With r2SCAN+rVV10 and r2SCAN, we obtain for Ag1 Ba1 La1 S3 [Cmcm] a vibrational frequency with the highest IR intensity of 167 cm-1, an IR intensity of the most intense mode of 752 km/mol, a sum of infrared (IR) band intensities of 2172 km/mol and a maximum polar LO phonon wavenumber of 283 cm-1.
Calculations on berlinite-type GaPO4 with DFT (r2SCAN) yield a Δa/a0 in percent at a ΔV/V0 of 1% of 0.40 and a percent change in lattice parameter c per 1% change in volume of 0.19.
With DFT (r2SCAN), we obtain for Pa1 S3 Y1 [Pnma] a Vzz at the Y nucleus of -3.36 ×10²¹ V/m² and a (Vxx − Vyy)/Vzz at the Y site of 0.77.
Calculations on ScRh2Ge2 [I4/mmm] with DFT (r2SCAN) yield an interband imaginary permittivity ε″ at 3 eV of 12 and an interband imaginary permittivity ε″ at 5 eV of 8.2.
With r2SCAN0, we obtain for C3 Ge2 Si2 Sn1 [P1] (-1.2% equibiaxial strain in (001)) a calculated electronic band gap of 1.42 eV.
With DFT (PBEsol), we obtain for the neutral Hf self-interstitial (Hf_i) in Hf1 In2 [P4/mmm] (24-atom host supercell, Hf-rich regime) an E_form of 0.76 eV.
Calculations on Cs3 Mo1 O8 [I-42m] with BLYP yield a maximum site-projected spin moment of 0.566 μ_B.
Calculations on Cu4 Ge4 Hf2 Sc1 [Immm] with DFT (r2SCAN) yield a shortest Cu–Ge bond length of 2.38 Å, a shortest Sc–Ge bond length of 2.79 Å and a shortest Hf–Ge bond length of 2.88 Å.
With DFT (r2SCAN), we obtain for α-AgF2 an n-type DOS effective mass of 11 m_e, a NC (300 K) of 8.7e+20 cm^-3, an E(next same-spin CB) − E(lowest CB) of 0.00 eV, an effective hole mass of 2.4 m_e, a density of states effective mass of holes of 4.2 m_e and a 300 K effective density of valence-band states NV of 2.2e+20 cm^-3.
Calculations on Al1 Cu1 Ti1 [Cmcm] with DFT (r2SCAN) (remark: metallic, and in good metals electrons carry most of the heat) yield a B/G of 1.99, a vl of 6.50 km/s, a transverse sound velocity of 3.56 km/s, an average elastic wave velocity vm of 3.97 km/s, a Debye temperature of 487 K and a minimum lattice contribution to the thermal conductivity of 1.3 W m⁻¹ K⁻¹.
With DFT (r2SCAN), we obtain for PtP2 [Pnnm] a u_rms(Pt) along a at 298 K of 0.049 Å, an rms vibrational amplitude of Pt in the b direction at 298 K of 0.047 Å, a root mean square atomic displacement (Pt, ∥ c, 298 K) of 0.050 Å, a u_rms(P) along a at 298 K of 0.057 Å, an rms vibrational amplitude of P in the b direction at 298 K of 0.055 Å and a root mean square atomic displacement (P, ∥ c, 298 K) of 0.058 Å.
Calculations on an atomically thin sheet of Se2 V1 [Cmce] (layer count 1) with DFT-LDA yield an E_vac − EF of 5.76 eV. Experiment gives Se2 V1 (P-3m1) a work function of 5 eV (film, 1 layer, 300 K, synchrotron photoemission).
Calculations on As1 Hf4 Mg4 Sb3 [Amm2] with DFT (r2SCAN) yield a polycrystalline shear wave velocity of 2.344 km/s and a θD from elastic constants of 275.9 K.
Calculations on p-type conduction in Cu1 Ga1 Se4 Si1 [I-4] with r2SCAN with spin–orbit coupling yield a Seebeck coefficient (1e+18 cm⁻³ doping, 600 K) of 779 μV/K, a Seebeck coefficient (1e+19 cm⁻³ doping, 600 K) of 581 μV/K, a Seebeck coefficient (1e+20 cm⁻³ doping, 600 K) of 385 μV/K and a Seebeck coefficient (1e+21 cm⁻³ doping, 600 K) of 197 μV/K.
Calculations on Ge1 Te4 Y2 [C222] with r2SCAN+rVV10 yield a magnetic moment per atom of 0.00 μB per atom.
With G0W0+BSE, we obtain for Cl1 H2 Hg1 N1 [Pmma] (uniaxial strain ∥ [010]: +1%, transverse dimensions constant) a ground-state direct-exciton binding energy of 0.578 eV and a RI at 589 nm (incl. excitons) of 1.921.